Simulation summary

r2SCAN+U predicts that the (0001) face of molybdenum(III) fluoride (MoF3) (No. 167) (a half-occupied layer of F termination above Mo, from the bulk band edges) has an E_vac − E_VBM of 7.88 eV.
DFT (r2SCAN) gives Sr3Ag2O5 (No. 71) a bulk modulus B_0 of 100 GPa.
DFT (r2SCAN) gives La3In (No. 194) a width of the hyperbolic region of 0.00 eV and a mean imaginary part of the interband dielectric function from 800 to 2500 nm of 42.
Experiment gives unstrained TaP (I41md) a highest zone-centre phonon of 411 cm⁻¹ (single crystal, Raman at room temperature). DFT-LDA predicts that tantalum monophosphide (TaP) (No. 109) (-0.8% (001) biaxial strain) (remark: without LO-TO splitting) has a maximum zone-center phonon frequency (no LO-TO splitting) of 416 cm-1.
DFT (r2SCAN) gives WRe2Os2C2 (No. 194) a bulk modulus B_0 of 413 GPa.
DFT (r2SCAN) predicts that Eu2(AsO4)(CO3) (No. 2) has an average partial charge on europium by Bader partitioning of 1.98 e, an average partial charge on carbon by Bader partitioning of 2.37 e, an average partial charge on arsenic by Bader partitioning of 2.81 e and an average partial charge on oxygen by Bader partitioning of -1.31 e.
r2SCAN+rVV10 predicts that SnPO3F (P21/c) (at 300 K) has a phononic part of the thermal conductivity of 1.4 W/(m K), an isotopically pure lattice thermal conductivity of 1.4 W/(m K), a lattice thermal conductivity including grain-boundary scattering (100 nm grains) of 1.1 W/(m K), a phonon thermal diffusivity of 0.69 mm²/s, a constant-volume heat capacity of 2.00 MJ/(m³ K) and a heat-capacity-weighted mean anharmonic linewidth relative to frequency (%) of 2.8.
In experiments on Hg3Te2Cl2 (I213), the volume is 29.01 Å³/atom (diffraction). r2SCAN+rVV10 predicts that Hg3Te2Cl2 (No. 199) has an atomic volume of 28.8 Å³/atom.
DFT (r2SCAN) gives Cu2InBSe4 (No. 82) a zz component of the In electric-field-gradient tensor in its principal axis system of -3.02 ×10²¹ V/m², an asymmetry parameter of the electric field gradient at In of 0.00, an abs(C_Q) for In of 56.5 MHz, a highest zero-field quadrupole resonance frequency of the In nuclei of 9.41 MHz, a zz component of the B electric-field-gradient tensor in its principal axis system of 0.008 ×10²¹ V/m² and an asymmetry parameter of the electric field gradient at B of 0.00.
r2SCAN + spin-orbit coupling gives p-type transport in AgBiIn4S8 (No. 160) (remark: The undoped crystal's own electrons and holes change the coefficient by 10 μV/K or more up to 10¹⁸ per cm³ at 300 K, up to 10¹⁹ at 600 K and up to 10²⁰ at 900 K, and the second set's often at heavier doping and lower temperature too. Those values, of which some even have their sign reversed, hang on the gap, and on giving electrons and holes the same relaxation time. r2SCAN usually makes a gap too narrow. HSE06 gives these bands a gap of 0.66 eV) a Seebeck coefficient (1e+18 cm⁻³ doping, 300 K) of 650 uV/K, a Seebeck coefficient (1e+19 cm⁻³ doping, 300 K) of 473 uV/K, a Seebeck coefficient (1e+20 cm⁻³ doping, 300 K) of 274 uV/K and a Seebeck coefficient (1e+21 cm⁻³ doping, 300 K) of 74 uV/K.
r2SCAN+rVV10 predicts that C12H19BO3 (No. 2) has a n(O 2p) per atom summed over filled states of 4.7 and an occupied O 2p band center relative to the valence band maximum of -4.72 eV.
DFT (r2SCAN) gives Y3RhSn3 (No. 12) (remark: metallic, and in good metals electrons carry most of the heat) a B/G of 2.10, a v_l of 4.42 km/s, a speed of sound (transverse waves) of 2.39 km/s, an average acoustic velocity of 2.66 km/s, a T_Debye of 271 K and a minimum lattice thermal conductivity κ_min of 0.60 W/(m K).
DFT (r2SCAN) gives fluorite calcium difluoride (at 300 kelvin) a median mean free path Λ of thermal energy carriers of 9.1 nm, a median phonon group velocity (heat-carrying modes) of 3.6 km/s and a median lifetime of heat-carrying phonons of 2.2 ps.
DFT (r2SCAN) gives Ca2Mg(CO3)3 (P31c) a magnetic moment per atom of 0.00 μB per atom.
r2SCAN+rVV10 gives Fd-3m LiZn(100) on I-42m Ag2BaGeS4(001) (remark: this method failed a lab check: work of separation) a work per unit area to separate the interface into two free surfaces of 0.90 J/m2.
r2SCAN+rVV10 predicts that C16H16O5 (C2) has an energy above hull (E_hull) of 221 meV atom⁻¹, a cohesive energy per atom of 4.99 eV per atom and a density of 1.54 g cm⁻³.